Simulation summary

K2GeF6 (space group P-3m1, trigonal), F-site O (O_F); r2SCAN with HSE06 band edges; emission FWHM at room temperature for hole capture in charge state -1 0.85 eV
SeO3 (space group Pnna, orthorhombic); r2SCAN+D3(BJ); calculated band gap 1.58 eV
CuH8C10O4F6 (space group P-1); HSE; calculated lowest direct bandgap 3.87 eV
BiCdS2Br (space group C2/m, monoclinic), electron transport; r2SCAN + SOC; maximum PF/τ at room temperature 9.2 ×10¹⁰ W/(m K² s); maximum PF/τ at 600 K 16 ×10¹⁰ W/(m K² s); maximum PF/τ at 900 K 19 ×10¹⁰ W/(m K² s)
CaAgZnAl (space group F-43m, cubic); r²SCAN; Im ε_inter at ħω = 3 eV 8.3; Im ε_inter at ħω = 5 eV 5.3
PbTiWO6 (space group P-31c, trigonal); r²SCAN; EFG Vzz (Pb) -7.39 ×10²¹ V/m²; ηQ(Pb) 0.00; EFG Vzz (Ti) -0.63 ×10²¹ V/m²; ηQ(Ti) 0.00; magnitude of the Ti quadrupole coupling constant 3.79 MHz; position of the highest-frequency peak in the titanium NQR spectrum 0.813 MHz
V3Fe4 (space group R-3, rhombohedral); r²SCAN; ρλ product along the least favorable axis 14.0 ×10⁻¹⁶ Ω m²; transport spin polarization Pt 0.0 %
ZnTe(100) (F-43m)/ZnGa2Te4(100) (I-4) interface; r2SCAN+rVV10 with HSE06 band edges; VBO (ZnTe relative to ZnGa2Te4) 1.44 eV; CBO (ZnTe relative to ZnGa2Te4) 1.94 eV
Ba2SrCaS4 (space group P-1, triclinic); r²SCAN; atomic volume 29.4 Å^3/atom
BaS3 (space group P-421m); G0W0@r2SCAN; calculated Eg^QP (G₀W₀) 3.03 eV [experiment: BaS3 (P-421m): band gap 2.6 eV (film, 295 K, optical transmission)]
K2Au2SnS4 (space group P-1, triclinic), r2SCAN+rVV10 optimized structure; CAM-B3LYP; calculated lowest direct bandgap 5.65 eV
PbMg2Se2Te (space group Immm, orthorhombic), uniaxial strain ε = +1.5% along [001]; HSE; atomic volume 25.9 Å^3/atom
BaFeN2 (space group Cmce); r²SCAN; ω_max 813 cm-1; highest zone-center longitudinal optical phonon frequency 813 cm-1; phonon band centre 309 cm-1; Debye temperature θD from the average phonon frequency 593 K; widest phononic band gap 80 cm-1; ZPE 57.5 meV/atom
In(NO3)3 (space group Cc, monoclinic), In-site Sn (Sn_In), chemical potentials set by the host's decomposition products; r2SCAN with HSE06 band edges; defect formation energy E^f for a mid-gap Fermi level 2.43 eV
VAsSiO (space group Pmma, orthorhombic); r²SCAN; magnetic moment 0.51 μ_B/atom
amorphous Ag13P9Te73Se5; r2SCAN with HSE06's shift (remark: a learned potential made the glass); RI at 1550 nm 4.978
K4Ac3PaSe8 (space group R-3m, rhombohedral); r2SCAN+rVV10; EFG Vzz (Ac) 11.1 ×10²¹ V/m²; ηQ(Ac) 0.17
Tl3NpSb3Se8 (space group R-3m); r2SCAN+rVV10; unsigned on-site spin magnetic moment (Np, w/ SOC) 2.93 Bohr magnetons
La7Ni3 (space group P6_3mc, hexagonal); r²SCAN; ω_max 135 cm-1; phonon band centre 79 cm-1; Debye temperature θD from the average phonon frequency 152 K; widest phononic band gap 0 cm-1; ZPE 14.8 meV/atom; specific heat at constant volume at 298 K 0.214 J/g·K
BaScAu2Ga2 (space group P-3m1, trigonal); PET-OMAD-S (machine-learned potential); enthalpy of formation -0.73 eV/atom
SrWF6 (space group P-1); r2SCAN+U (remark: without LO-TO splitting); highest-frequency Γ mode without LO–TO splitting 626 cm-1
BaPdF4 (space group I4/mcm, tetragonal), Pd(3d) photoemission peak, reference: palladium, in space group 225; r²SCAN; ΔBE (initial-state contribution) -0.53 eV
FeIrCl6 (space group P-31c, trigonal); r2SCAN+U+rVV10; EFG Vzz (Fe) 0.52 ×10²¹ V/m²; ηQ(Fe) 0.00; EFG Vzz (Cl) -16.2 ×10²¹ V/m²; ηQ(Cl) 0.90; magnitude of the Cl quadrupole coupling constant 31.9 MHz; position of the highest-frequency peak in the chlorine NQR spectrum 18.0 MHz
CaCdSiS4 (space group Ama2, orthorhombic); r2SCAN+rVV10; static dielectric constant κ 11.5